Calculated properties

## tetragonal AgCuPd4 (space group P4/mmm)
r2SCAN results
interband part of Im ε(ω) at a photon energy of 0.5 eV: 58
interband part of Im ε(ω) at a photon energy of 0.75 eV: 48
interband part of Im ε(ω) at a photon energy of 1 eV: 37
interband part of Im ε(ω) at a photon energy of 1.25 eV: 29
interband part of Im ε(ω) at a photon energy of 1.5 eV: 22
interband part of Im ε(ω) at a photon energy of 2 eV: 17

## orthorhombic InNa3P2 (space group Ibam), (001)-plane biaxial strain: -2%
WC results
average volume per atom: 24.0 Å³ per atom
experimental value: unstrained InNa3P2 (P21/c): volume = 22.15 Å³/atom (diffraction)

## tetragonal B2GeNbTa4 (space group I4/mcm)
r2SCAN results
boron electric field gradient (V_zz): 0.74 ×10²¹ V/m²
asymmetry parameter of the electric field gradient at B: 0.27
modulus of the boron nuclear quadrupole coupling e²Qq/h: 0.731 MHz
highest nuclear quadrupole resonance frequency of boron: 0.370 MHz

## orthorhombic B2Fe5Zn2 (space group Cmce)
r2SCAN results
average volume per atom: 10.7 Å³ per atom